{"formula": "Ga(SeH)Se", "sg": "#33", "xc": "HSE", "calculated least direct gap [eV]": 2.79, "calculated band gap with spin-orbit coupling [eV]": 2.75}
{"formula": "zinc(II) sulfide", "sg": "#156", "xc": "r²SCAN", "powder d [pm/V]": 7.33, "largest d with pump and harmonic polarised alike [pm/V]": 11.4, "Miller ratio [pm/V]": 0.085}
{"formula": "gallium monosulfide", "sg": "#187", "xc": "HSE", "electronic permittivity": 5.73, "refractive index": 2.39, "birefringence": 0.322, "reflectance below the gap": 0.169, "electronic polarisability [Å³ per formula unit]": 6.30, "measured": "GaS (P63/mmc): electronic permittivity = 7.2 (in the basal plane, at 295 K, by far-infrared transmission, on a single crystal), refractive index = 2.715 (at 633 nm)"}
{"formula": "amorphous La0.7Si0.3O1N0.43 on GaN", "xc": "r2SCAN with hybrid band edges", "remark": "a learned potential made the glass; this method failed a lab check: barrier for electrons", "electron barrier [eV]": 1.706}